Simulation summary

We ran r²SCAN, harmonic on monoclinic Be₂NbN₃ in Cc and found that its r2SCAN zero-point vibrational energy is 95.9 meV atom⁻¹ and its harmonic vibrational entropy at 298 K from r2SCAN is 71.4 J/(mol K).
In the lab, Y(OH)3 (P63/m) shows a standard entropy of 99.19 J/(mol K) (298.15 K, low-temperature calorimetry). When Y(OH)3 in P21 is calculated with r²SCAN+rVV10, harmonic, the r2SCAN zero-point vibrational energy is 168.1 meV atom⁻¹ and the harmonic vibrational entropy at 298 K from r2SCAN is 96.6 J/(mol K).
Experimentally, WO3 (P21/c) has a standard entropy of 75.92 J/(mol K) (298.15 K, evaluated compilation) and a heat capacity of 73.8 J/(mol K) (298 K). We ran r²SCAN+D4, harmonic on rhombohedral WO₃ in R3c and found that its r2SCAN zero-point vibrational energy is 75.2 meV atom⁻¹, its harmonic vibrational entropy at 298 K from r2SCAN is 75.2 J/(mol K) and its constant-volume heat capacity at 298 K (r2SCAN, harmonic approximation) is 72.4 J/(mol K).